Simulation summary

Al3GaN4 in Pm by DFT-HSE06 -> calculated band gap 4.95 eV; vs experiment: Al0.75Ga0.25N (alloy, wurtzite, P63mc): band gap 5.25 eV (film, 300 K, deep-UV photoluminescence)
NbBr5 in C2/m by DFT-HSE06 -> calculated band gap 2.40 eV; vs experiment: NbBr5 (phase not stated): band gap 2.0 eV
Na12Zn4As3 in R3m by DFT-PBE -> calculated band gap 0.00 eV
PbAgCa in P-6m2 by DFT-r2SCAN -> calculated band gap 0.00 eV
TiAl3-type InPd3 in I4/mmm by LDA (VWN) -> calculated band gap 0.00 eV
NaSbF6 in Fm-3m, at 2.5 GPa by DFT-r2SCAN -> calculated band gap 6.24 eV
VTiGe2Si2 in F222 by DFT (LDA) -> calculated band gap 0.00 eV
Ta in Im-3m, external pressure of 4.5 GPa by optB88-vdW -> calculated band gap 0.00 eV; vs experiment: Ta (Im-3m) at ambient pressure: band gap 0 eV (a metal, no gap)